Q: What does r2SCAN+U give for AgMn(PO4)2 (P-1)?
A: The C45 is 12.9 GPa, the C46 is 10.9 GPa and the C56 is 22.1 GPa.

Task: estimate the r2SCAN meta-GGA result for Cs2CdCr4O14·2H2O (P-1).
Answer: high-frequency relative permittivity 2.92, ε_ionic 3.21, n 1.71, double refraction 0.103, reflectance R (hν < Eg) 0.068 and electronic polarizability 39.4 Å³ per formula unit

Q: What does r2SCAN meta-GGA give for RbKTiO3 (P21/m)?
A: The me*[010] is 1.2 m0, the electron mass 7° off the a-axis is 3.6 m0 and the electron effective mass along a direction 7° from the reciprocal axis c* is 14 m0.

Task: estimate the r2SCAN meta-GGA result for Ba2Ag2In3 (C2/m).
Answer: principal EFG component Vzz at the Ba site 11.4 ×10²¹ V/m², asymmetry parameter of the electric field gradient at Ba 0.91, absolute value of eQV_zz/h at the barium nucleus 65.0 MHz, maximum barium nuclear quadrupole resonance (NQR) frequency 36.7 MHz, principal EFG component Vzz at the Ag site 8.13 ×10²¹ V/m² and asymmetry parameter of the electric field gradient at Ag 0.10

Q: What does r2SCAN meta-GGA give for Sn4As3 (R-3m)?
A: The resistivity ρa at room temperature is 19 μΩ cm and the ρc(300 K) is 41 μΩ cm.
When it is measured, the resistivity is 34 μΩ cm (single crystal, in the basal plane, 300 K, four-probe).

Task: estimate the DD-RSH-CAM result for a missing N atom in orthorhombic magnesium silicon nitride (site 4a: 0.11 0.16 0.42).
Answer: (0/-) thermodynamic transition level above the valence band edge 4.94 eV, (0/-) thermodynamic transition level below the conduction band edge 1.51 eV, (-/2-) thermodynamic transition level above the valence band edge 6.23 eV and (-/2-) thermodynamic transition level below the conduction band edge 0.22 eV

Q: What does r2SCAN meta-GGA give for NbMoCo (Fddd)?
A: The density of states at the Fermi energy is 1.11 per eV per atom.

Task: estimate the r2SCAN+rVV10 and r2SCAN result for ordered Mg0.6Hg0.4Se (I-4m2).
Answer: highest electromechanical coupling k² in the thickness-shear mode 4.2 %, highest e31,f under substrate clamping 0.34 C/m2 and highest figure of merit for piezoelectric energy harvesting 1.1 GPa